When CaCu2Sn2 [C2/m] is calculated with HSE06 hybrid DFT, the bulk modulus K is 64 GPa. We ran r²SCAN + spin-orbit coupling on Ca6AlN5 [P63/mcm] (remark: The undoped crystal's own electrons and holes change the coefficient by 10 μV/K or more up to 10¹⁹ per cm³ at 900 K, and the second set's often at heavier doping and lower temperature too. Those values, of which some even have their sign reversed, hang on the gap, and on giving electrons and holes the same relaxation time. r2SCAN usually makes a gap too narrow) and found that its undoped Seebeck coefficient α at 600 K (scattering rate ∝ DOS) is -771 μV K⁻¹ and its undoped Seebeck coefficient α at 900 K (scattering rate ∝ DOS) is -502 μV K⁻¹. We ran r²SCAN+rVV10 on Ba6PS2I3 [No. 12] and found that its density of states at the Fermi energy including spin-orbit interaction is 0.42 per eV per atom. When C20H16Cu2N4O21V8 [No. 2] is calculated with r²SCAN+rVV10, the bulk modulus K is 22 GPa. When the (001) surface of PrCuAl3 [I4mm] (ending in Cu over 2 Al) is calculated with r2SCAN meta-GGA, the workfunction is 4.44 eV. When unstrained SiO2 (quartz, P3121) is measured, the refractive index is 1.553 (at 589.3 nm, 293 K). When unstrained SiO2 (α-quartz, P3121) is measured, the exciton binding energy is 0.6 eV (single crystal, approximate, absorption edge minus first exciton peak). We ran HSE06+BSE on orthorhombic tridymite (silicon(IV) oxide) [No. 20] (ε_biax = +1.6% in the (010) plane) and found that its EB of the lowest-lying direct exciton is 1.395 eV and its refractive index at 589 nm including excitonic effects is 1.526. We ran r2SCAN meta-GGA on Al4P3Sb [Amm2] (+1% uniaxial strain along [100]) and found that its elastic strain energy is 0.832 meV per atom and its axial stress under uniaxial loading (tensile positive) is 1.184 GPa. When Ag16SiGe [No. 12] is calculated with r2SCAN meta-GGA, the V/N is 17.1 Å3/atom. We ran r²SCAN + spin-orbit coupling on K2BaPa2O7 (potassium barium protactinium oxide) [No. 139] and found that its spin-orbit-induced spin splitting in the valence band is 0.00 meV, its valence-band spin-splitting coefficient α is 0.00 eV Å, its magnitude of the conduction-band spin splitting is 0.00 meV and its linear spin-splitting coefficient of the conduction band is 0.00 eV Å. We ran r²SCAN with HSE06 band edges on Ti on In's site in In2Ti2O7 [C2/m] (in the growth that favours it most) (remark: further charges may be stable) and found that its defect formation energy ΔHD,q (q = +1, EF = EV) is -3.12 eV, its defect formation energy ΔHD,q (q = 0, EF = EV) is 0.82 eV and its defect formation energy ΔHD,q (q = -1, EF = EV) is 6.57 eV. We ran r²SCAN with the coupling to phonons on Ti4GeN2 [No. 63] and found that its r2SCAN Sommerfeld coefficient is 9.49 mJ/(mol K²). We ran r2SCAN meta-GGA on Fe5SiB2 [No. 140] and found that its magnetization μ_0M (r2SCAN) is 1.67 T. As measured, CeTi2O6 (C2/m) has a formation enthalpy of -2949 kJ/mol (298 K, oxide melt drop solution calorimetry). When CeTi2O6 [C2/m] is calculated with r²SCAN+U, the formation energy per atom is -3.47 eV atom⁻¹. When Hf2O(AsO4)2 [No. 12] is calculated with r2SCAN meta-GGA, the me* is 0.63 m_0. When the (10-13) surface of C40 NbSi2 [P6422] is calculated with r2SCAN meta-GGA, the E_surf is 2.28 J m-2. We ran r2SCAN meta-GGA on Y4Al2O (yttrium aluminum oxide) [No. 139] and found that its electrical resistivity of a square nanowire 8 nm wide at 300 K (r2SCAN, with any SOC correction) is 146.4 uOhm cm, its Drude relaxation time at 300 K is 17.0 fs, its phonon-limited resistivity at 77 K from the Ziman formula (r2SCAN, including any spin-orbit correction) is 20.07 uOhm cm, its r2SCAN plasma frequency is 1.60 eV, its d ln ρe-ph/dT at T = 300 K (r2SCAN, SOC-corrected where applicable) is 0.357 % per K and its r2SCAN electrical resistivity anisotropy ratio (max/min, including any SOC correction) is 1.54. When NbFeRhIr [I-4m2] is calculated with r2SCAN meta-GGA, the elastic constant C11 is 324 GPa, the elastic constant C12 is 183 GPa, the elastic constant C13 is 205 GPa, the elastic constant C33 is 379 GPa, the elastic constant C44 is 130 GPa and the elastic constant C66 is 145 GPa. We ran r²SCAN+rVV10 on C6H15F4NS [P-1] and found that its me* is 12.00 m_0. When LaAgHg intermetallic [No. 187] is calculated with r2SCAN meta-GGA, the ρλ figure of merit along the worst transport axis is 21.5 ×10⁻¹⁶ Ω m². We ran r²SCAN+rVV10 on C5H16NO5P [No. 2] and found that its density of states effective mass for electrons is 0.91 m_0, its conduction-band effective DOS at 300 K is 2.2e+19 cm⁻³, its CB1–CB2 separation is 0.48 eV, its effective mass (holes) is 22 m_0, its density-of-states mass md* for holes is 16 m_0 and its effective density of states in the valence band at 300 K is 1.6e+21 cm⁻³. When AgSnBi [Fddd] (on the lattice of AuSnBi) is calculated with DFT (PBEsol), the electronic DOS in a window of about ±0.4 eV centered on the Fermi energy is 0.414 states/eV per atom. We ran r2SCAN meta-GGA on Ba3P6O6N8 [P-3] and found that its Vzz(P) is 4.36 ×10²¹ V/m², its EFG asymmetry parameter η at the P site is 0.23, its Vzz(O) is 8.49 ×10²¹ V/m², its EFG asymmetry parameter η at the O site is 0.09, its absolute value of the nuclear quadrupole coupling constant of oxygen is 5.25 MHz and its highest O NQR frequency is 1.57 MHz. We ran r2SCAN meta-GGA on MgPd7Te2 (magnesium palladium telluride) [No. 139] and found that its plasma frequency is 3.51 eV, its √⟨v_F²⟩ is 4.25 ×10⁵ m/s, its electrical resistivity times electron MFP is 19.6 ×10⁻¹⁶ Ω m², its lowest plasma frequency ωp is 3.41 eV, its ħω_p (max) is 3.72 eV and its resistivity scaling figure of merit ρλ for the best axis is 18.7 ×10⁻¹⁶ Ω m². We ran WC on the D019 MoCo3 (0001) surface [No. 194] (4.0 Å thick film) and found that its magnetization M is 0.50 μB/atom. We ran r2SCAN meta-GGA on Cu2Ag5 intermetallic [No. 139] and found that its Re εr at 633 nm wavelength is -15 and its ε″(633 nm) is 1.8. We ran HSE06 + spin-orbit coupling on electrons in ZnGeSe2 [P3m1] and found that its highest power factor normalised by the relaxation time at 300 K with a Seebeck coefficient of magnitude no less than 100 microvolts per K is 7.6 ×10¹⁰ W/(m K² s). We ran r2SCAN meta-GGA on CaCuIn5 [P4/mmm] (remark: metallic, and in good metals electrons carry most of the heat) and found that its κel at 300 K from the Wiedemann–Franz relation is 45 W/m·K, its B/G is 3.46, its longitudinal elastic wave velocity (vl) is 3.24 km s⁻¹, its transverse sound velocity is 1.48 km s⁻¹, its Debye velocity is 1.67 km s⁻¹, its Debye temperature θD is 173 K and its minimum lattice thermal conductivity is 0.42 W/m·K. We ran HSE06 hybrid DFT on Ag8Li intermetallic [No. 164] (at the lattice parameters of Ag8Cu) and found that its calculated energy gap is 0.00 eV. We ran r2SCAN meta-GGA on Cs3KCr2O8 [P-3m1] and found that its formation energy per atom is -2.16 eV atom⁻¹. We ran PET-MAD-S 1.6 (machine-learned potential) on TiIrMgAl intermetallic [No. 216] and found that its formation energy per atom is -0.63 eV atom⁻¹. When HfTiMnCo [F-43m] is calculated with r2SCAN meta-GGA, the reflectance trough wavelength is 670 nm and the reflectivity at the bottom of the spectral dip is 52 %. When CaPd2B [P6222] is calculated with r2SCAN meta-GGA, the width of the energy range where the principal components of Re ε differ in sign is 0.00 eV and the ⟨ε2^inter⟩ (800–2500 nm) is 32.